Simulation summary

SrBiO(BO₃) (space group #14) by DFT-r2SCAN => enthalpy of formation -2.4 eV atom⁻¹
ruthenium titanium niobium nitride RuTi₂NbN₄ (space group #160) by SevenNet-0 (machine-learned potential) => enthalpy of formation -1.0 eV atom⁻¹
Rb2Pb2USe6 (space group C2/m) by r2SCAN+rVV10 => enthalpy of formation -1.1 eV atom⁻¹
K3B5O8(OH)2 (space group Fdd2) by DFT-r2SCAN => enthalpy of formation -2.3 eV atom⁻¹
CaGeSi (space group P-6m2) by DFT-r2SCAN => enthalpy of formation -0.3 eV atom⁻¹
tellurium dioxide (space group #19) by r2SCAN+rVV10 => enthalpy of formation -1.1 eV atom⁻¹ [measured: TeO2 (P43212): formation enthalpy = -322.7 kJ/mol, or -1.115 eV/atom (298.15 K)]
LaCu2Si (space group R-3m) by DFT-r2SCAN => enthalpy of formation -0.4 eV atom⁻¹
lanthanum sesquiselenide (space group #62) by DFT-PBEsol => enthalpy of formation -2.0 eV atom⁻¹ [measured: La2Se3 (I-43d): formation enthalpy = -933.5 kJ/mol, or -1.935 eV/atom]